{"compound": "In2S3", "space_group": "R-3c", "system": "electrons", "method": "r²SCAN+SOC", "S (300 K, doping 1e+18 cm⁻³) [μV/K]": -212, "S (300 K, doping 1e+19 cm⁻³) [μV/K]": -70}
{"compound": "monoclinic AlSi₃C₃N", "space_group": "Pm", "method": "HSE", "calculated VBM–CBM gap [eV]": 3.6}
{"compound": "orthorhombic Cu₂PbS₂Se", "space_group": "Imm2", "method": "PET-MAD-S 1.6 (machine-learned potential)", "lowest Γ-point phonon frequency excluding acoustic modes (imaginary reported as negative) [cm⁻¹]": 47.69}
{"compound": "hcp ruthenium", "system": "-1.5% uniaxial strain along [11-20]", "method": "HSE", "volume per atom [A^3/atom]": 13, "experiment": "unstrained Ru (P63/mmc): volume 13.57 Å³/atom (diffraction)"}
{"compound": "tetragonal Pd₅InSe", "space_group": "P4/mmm", "method": "HSE", "remark": "doubtful: it includes the strain energy of another functional's geometry", "formation energy from the elements [eV per atom]": -0.6}
{"compound": "orthorhombic Ca₃Ag₂Au", "space_group": "Cmmm", "method": "r²SCAN", "D(E_F) with spin-orbit interaction [per eV per atom]": 0.67}
{"compound": "AgGaS₂ (101) on top of GaAs (100), fit 2", "method": "r²SCAN+rVV10 with HSE06 band edges", "ΔE_v (AgGaS₂ relative to GaAs) [eV]": -1.11, "ΔE_c (AgGaS₂ relative to GaAs) [eV]": -0.141}
{"compound": "trigonal Mg₆Ir₂Ag", "space_group": "P-3m1", "system": "Cd_Mg defect (next to 4 Ir and 10 Mg), 1 in 24", "method": "GGA-PBEsol", "substitutional energy [eV]": 0.1}